Calculated properties

Measurements on N2 (Pa-3) find an optical gap of 8.5 eV (film, 6 K, VUV absorption). We ran HISS on N [C2/c, monoclinic] (at 4 gigapascals) and found that its theoretical smallest direct gap is 10.24 eV. When actinium iron plutonium oxide (AcFePuO6) [P312, trigonal] is calculated with r²SCAN+U, the mean electron mass is 13.00 electron masses. We ran r2SCAN on Li5Ga4 intermetallic [P-3m1, trigonal] and found that its energy of formation is -0.37 eV per atom. Experiment gives V3AsN (Cmcm) a band gap of 0 eV (filled Re3B type, a metal, no gap). When V3AsN [Cmcm, orthorhombic] is calculated with PBEsol+DMFT at 600 K with a fixed double counting, paramagnetic, the paramagnet's gap by DMFT is 0.0 eV, the mass enhancement by DMFT is 1.35, the electronic heat capacity coefficient γ by DMFT, per formula unit is 15.0 mJ/(mol K²), the largest instantaneous local moment along one axis by DMFT is 1.87 μB and the paramagnet's largest lasting local moment along one axis by DMFT is 0.30 μB. We ran r2SCAN on La2Cu5Zn [Cmcm] and found that its electrons per atom (filled shells, Zn 3d) is 9.9 and its band centre from the Fermi level (filled shells, Zn 3d) is -7.42 eV. When the Hf-ended strontium hafnate (101)–iridium(111) interface is calculated with r²SCAN+rVV10 (remark: this method failed a lab check: a work of adhesion's change between two substrates), the work of separation is 1.55 J/m², the work of adhesion (at most twice the metal's surface energy) is 1.55 J/m² and the contact angle is 118 degrees. We ran B3LYP on Cs4Li3AgTi2Te8 [C2, monoclinic] and found that its theoretical band gap is 2.47 eV. We ran r²SCAN+rVV10+SOC on Fe substituting for Pt (Fe_Pt) (site 2 of 4) in PtSeTe [P3m1, trigonal] (Fe doping level: 25%) and found that its density of states within about 0.4 eV of the Fermi level is 0.448 states/eV per atom, its net spin moment of the cell is 3.873 μB, its largest spin moment on one atom is 3.404 μB and its largest orbital moment on one atom, in size is 0.075 μB.